DFT results

monoclinic lanthanum tin oxide (La₂Sn₂O₇) (space group P2₁/m), (001) slab | r2SCAN+rVV10 | specific surface energy: 0.91 J m⁻²
Fr3NpF7 (space group Cm) | DFT (r2SCAN) | energy above the ground-state hull: 0.0 meV/atom | mass density: 6.10 g/cc | formation energy with SOC: -3.448 eV atom⁻¹
trigonal La₃SbN₂ (space group P3̄m1) | DFT (r2SCAN) | incompressibility: 94 GPa
tetragonal strontium tantalum niobium oxide (SrTa₂Nb₂O₆) (space group P4/mmm), V_O[0] (4-fold site), pure-element reservoirs, 33-atom supercell | DFT-PBEsol | formation enthalpy: 6.34 eV
FeV2O4 (space group Fd-3m) | r2SCAN+D4 | a-axis lattice constant: 8.355 angstrom [experimental value: a = 8.46 Å (spinel, X-ray diffraction)]
monoclinic potassium cobalt fluoride (K₃CoF₆) (space group C2/m) | r2SCAN+U | electric field gradient (EFG) V_zz at cobalt nuclei: 23.9 ×10²¹ V/m² | cobalt electric field gradient (EFG) asymmetry parameter: 0.12 | magnitude of C_Q(Co): 242 MHz | max. NQR freq. (Co): 51.8 MHz
trigonal barium zinc oxide (BaZnO₂) (space group P3₁21) | DFT (r2SCAN) | elastic constant C11: 139 GPa | elastic constant C12: 74.6 GPa | elastic constant C13: 69.3 GPa | elastic constant C33: 135 GPa | elastic constant C44: 42.4 GPa | elastic constant C14: -0.7 GPa
monoclinic Na₃Mg₂P₅O₁₆ (space group P2/c), at a temperature of 300 K | DFT (r2SCAN) | wavenumber below which vibrational modes carry 50% of the heat current: 58 cm-1 | wavenumber below which vibrational modes carry 90% of the heat current: 266 cm-1
RhCu5 (space group Cmmm) | DFT (r2SCAN) | nearest-neighbour Cu–Cu distance: 2.50 angstrom | closest Rh–Cu contact distance: 2.56 angstrom
tetragonal bismuth oxide (Bi₂O₃) (space group P4̄2₁c) | DFT (r2SCAN) (remark: signs depend on the cell's orientation) | NLO coefficient d14: -3.51 pm/V
monoclinic zirconium nickel germanide (Zr₂NiGe₂) (space group C2/m) | DFT (r2SCAN) | electron occupation of the 4d subshell per zirconium atom: 3.1 | Zr 4d-band center vs. E_F (occupied states): -2.29 eV | electron occupation of the 3d subshell per nickel atom: 8.9 | Ni 3d-band center vs. E_F (occupied states): -2.38 eV | electron occupation of the 4s subshell per germanium atom: 1.3 | Ge 4s-band center vs. E_F (occupied states): -9.46 eV
orthorhombic hafnium zirconium zinc nitride (HfZrZnN) (space group Cmcm) | DFT (r2SCAN) | total magnetic moment per atom: 0.00 Bohr magnetons per atom
tetragonal Sc-Ag compound ScAg₈ (space group I4/mmm) | DFT (r2SCAN) | real part of the dielectric function at 633 nm: -8.5 | imaginary part of the relative permittivity at 633 nm: 8.8
C4Nb5Mo3 (space group Cm) | DFT-PBEsol | longitudinal sound velocity v_l (polycrystalline): 7.196 km s⁻¹ | transverse elastic wave velocity in the polycrystal: 4.067 km s⁻¹ | elastic-constant Debye temperature T_D: 569.9 K
aluminum nitride (AlN), Sn_Al | r2SCAN with HSE06 band edges | zero-phonon line for hole capture in charge state -1: 4.44 eV | lattice reorganization energy λ (h⁺ capture, initial q = -1): 1.09 eV | average phonon energy for hole capture in charge state -1: 63 meV | lower limit on the Huang–Rhys factor for hole capture by a center of charge -1: 17.4 | ΔE_b (classical, nonradiative hole capture, q = -1): 2.57 eV | emission peak energy for radiative hole capture in charge state -1: 3.35 eV
trigonal CV₂ (space group P3̄m1) | DFT-PBEsol | volume per atom: 10.6 Å³ per atom [experimental value: CV2 (Pbcn): volume = 10.99 Å³/atom (diffraction)]
K2Zn(SeO4)2·6H2O (space group P21/c) | hybrid DFT (HSE06) | calculated E_gap: 6.09 eV
orthorhombic sodium gallium germanide (Na₂Ga₂Ge) (space group Cmcm), (010) slab | DFT (r2SCAN) | specific surface energy: 0.30 J m⁻²
Sr2TeF2 (space group I4/mmm), interstitial H, in the growth that favours it most | r2SCAN with HSE06 band edges | defect formation energy at the valence band maximum (q = +1): 0.95 eV | defect formation energy at the valence band maximum (q = 0): 2.22 eV | defect formation energy at the valence band maximum (q = -1): 3.80 eV
NaCuZrS3 (space group Cmcm), Zr vacancy | r2SCAN with HSE06 band edges | (3-/4-) charge transition level above the VBM: 0.76 eV | (3-/4-) charge transition level below the CBM: 0.65 eV
monoclinic Cd₆S₂Se₃Te (space group Cm) | PBEsol+D3(BJ)-ATM | calculated E_gap: 0.26 eV
orthorhombic potassium gold selenide (KAuSe) (space group Cmcm) | r2SCAN+rVV10 | energy above the ground-state hull: 0.0 meV/atom | cohesive energy per atom: 3.28 eV atom⁻¹ | mass density: 6.11 g/cc | formation energy with SOC: -0.788 eV atom⁻¹
NiInO3 (space group R3) | DFT (r2SCAN) | maximum on-site magnetic moment: 1.57 μ_B | net magnetization: 0.22 T | energy gain of the FM state over the most stable alternative spin configuration: 1.4 meV per magnetic atom
BaAg3Sb2 (space group P-3m1) | r2SCAN+rVV10 | imaginary part of the interband dielectric function at 3 eV: 12 | imaginary part of the interband dielectric function at 5 eV: 6.6
trigonal potassium manganese neptunium chloride (KMnNpCl₆) (space group P3̄1c) | r2SCAN+U+rVV10 | energy above the ground-state hull: 66 meV/atom | mass density: 3.39 g/cc | formation energy with SOC: -2.061 eV atom⁻¹
hexagonal CaZnOSe (space group P6₃mc), at a temperature of 300 K | DFT (r2SCAN) | lattice contribution to the thermal conductivity along a within one grain of size 100 nm: 4.3 W/(m·K) | phonon thermal conductivity in the b direction inside one 100 nm grain: 4.3 W/(m·K) | phonon thermal conductivity in the c direction inside one 100 nm grain: 2.4 W/(m·K)
triclinic C₁₇H₁₆N₂ (space group P1̄), O_N, site multiplicity 2, Wyckoff letter i, coordinates 0.17, 0.87, 0.19 | DD-RSH-CAM | (+/0) charge transition level above the VBM: 1.76 eV | (+/0) charge transition level below the CBM: 3.58 eV | (0/-) charge transition level above the VBM: 4.61 eV | (0/-) charge transition level below the CBM: 0.73 eV
orthorhombic lithium silver sulfide (LiAgS) (space group Cmme) | DFT (r2SCAN) | volume per atom: 19.0 Å³ per atom
monoclinic Ba-Au-Al compound BaAu₂Al₂ (space group C2/c) | DFT (r2SCAN) | abs. cross section per particle volume (small sphere in water, 400–700 nm): 23 μm²/μm³ | abs. cross section per particle volume (small sphere in water, 700–1350 nm): 6.3 μm²/μm³
Ni21Zn2B20 (space group I4/mmm) | DFT (r2SCAN) | imaginary part of the interband dielectric function at 0.5 eV: 61 | imaginary part of the interband dielectric function at 0.75 eV: 33 | imaginary part of the interband dielectric function at 1 eV: 28 | imaginary part of the interband dielectric function at 1.25 eV: 26 | imaginary part of the interband dielectric function at 1.5 eV: 18 | imaginary part of the interband dielectric function at 2 eV: 14
tetragonal lanthanum gold zinc germanide (La₂Au₄ZnGe₃) (space group P4̄m2) | DFT (r2SCAN) | formation energy from the elements: -0.67 eV atom⁻¹
rhombohedral Y₈Sb₄AsSe₃ (space group R3̄m) | r2SCAN+rVV10 | reflectivity for light of wavelength 450 nm: 34 % | reflectivity for light of wavelength 550 nm: 31 % | reflectivity for light of wavelength 633 nm: 29 % | reflectivity for light of wavelength 650 nm: 29 %